{"compound": "Ag2MgSnS4", "space_group": "P-42m", "method": "r²SCAN", "vibrational frequency with the highest IR intensity [cm-1]": 328, "highest infrared intensity among the vibrational modes [km/mol]": 1159, "total infrared intensity [km/mol]": 2118, "highest polar longitudinal optical phonon frequency [cm-1]": 370}
{"compound": "cubic BTO", "space_group": "Pm-3m", "system": "external pressure of 12 GPa", "method": "rigid-ion Morse (force field)", "compression modulus [GPa]": 217, "measured": "BaTiO3 (cubic perovskite, Pm-3m) at ambient pressure: bulk modulus 200 GPa"}
{"compound": "Y3MnO7", "space_group": "C2221", "method": "r²SCAN+U", "heat of formation [eV/atom]": -3.18}
{"compound": "rhombohedral BaScSe2", "space_group": "R-3m", "method": "PET-OMat-S (machine-learned potential)", "lowest optical phonon frequency at Γ (imaginary shown as negative) [cm-1]": 96.18}
{"compound": "Mo2Se3Te", "space_group": "Pm", "method": "HSEsol", "remark": "doubtful: the average over energy may be far from the value at the Fermi level itself, and can even change the other way", "electronic density of states near the Fermi level (within about 0.4 eV) [states/eV per atom]": 0.130}
{"compound": "MgMn2GaO6", "space_group": "P1", "method": "r²SCAN+U", "unsigned quadrupole coupling constant (QCC) of Ga [MHz]": 17.8, "highest Ga NQR frequency [MHz]": 9.08}
{"compound": "tetragonal BaCu2O4", "space_group": "I4_1/a", "method": "r²SCAN + SOC", "remark": "The undoped crystal's own electrons and holes change the coefficient by 10 μV/K or more up to 10¹⁸ per cm³ at 600 K and up to 10²⁰ at 900 K, and the second set's often at heavier doping and lower temperature too. Those values hang on the gap, and on giving electrons and holes the same relaxation time. r2SCAN usually makes a gap too narrow. HSE06 gives these bands a gap of 2.22 eV; The holes are so heavy that they may hop rather than move in bands, which the calculation assumes", "undoped Seebeck coefficient α at 600 K (scattering rate ∝ DOS) [μV/K]": -299, "undoped Seebeck coefficient α at 900 K (scattering rate ∝ DOS) [μV/K]": -322}
{"compound": "monoclinic Cu2IrNi2Zn2", "space_group": "C2/m", "method": "r²SCAN", "second-order elastic constant C44 [GPa]": 88.3, "second-order elastic constant C55 [GPa]": 51.1, "second-order elastic constant C66 [GPa]": 98.8, "second-order elastic constant C15 [GPa]": -39.5, "second-order elastic constant C25 [GPa]": 1.4, "second-order elastic constant C35 [GPa]": 38.0}
{"compound": "triclinic C26H34O8", "space_group": "P1", "method": "r²SCAN+rVV10", "volume per atom [A^3/atom]": 8.3}
{"compound": "tetragonal CuGe2MgSr", "space_group": "I-4m2", "method": "r²SCAN", "compression modulus [GPa]": 63}
{"compound": "tetragonal FeInRh2", "space_group": "P4/mmm", "system": "external pressure of 3 GPa", "method": "GGA-PBEsol", "calculated Eg [eV]": 0.00}
{"compound": "orthorhombic cadmium manganite", "space_group": "Fddd", "method": "r²SCAN+U", "heat of formation [eV/atom]": -1.85}
{"compound": "tetragonal Au2Nb3", "space_group": "I4/mmm", "method": "r²SCAN+D3(BJ)", "volume per atom [A^3/atom]": 17.4, "measured": "volume 17.34 Å³/atom (diffraction)"}
{"compound": "monoclinic ordered Hg0.5Zn0.5Te0.25S0.75", "space_group": "Cm", "method": "r²SCAN", "crystal density [g/cm3]": 6.355, "mean NN distance [Å]": 2.433, "unit cell dimension a [Å]": 13.80, "b-axis length [Å]": 4.081, "cell length c [Å]": 7.131, "conventional unit-cell parameter β [deg]": 100.4}
{"compound": "cubic IrRh7", "space_group": "Fm-3m", "method": "GGA-PBEsol", "Hill-averaged Poisson ratio": 0.249, "longitudinal acoustic velocity (polycrystalline average) [km/s]": 6.311, "S-wave velocity of the polycrystalline material [km/s]": 3.649, "θD from the mean sound velocity [K]": 505.6}
{"compound": "Ti2In2C", "space_group": "R-3m", "method": "r²SCAN", "imaginary part of the interband dielectric function at 0.5 eV": 33, "imaginary part of the interband dielectric function at 0.75 eV": 33, "imaginary part of the interband dielectric function at 1 eV": 17, "imaginary part of the interband dielectric function at 1.25 eV": 17, "imaginary part of the interband dielectric function at 1.5 eV": 29, "imaginary part of the interband dielectric function at 2 eV": 23}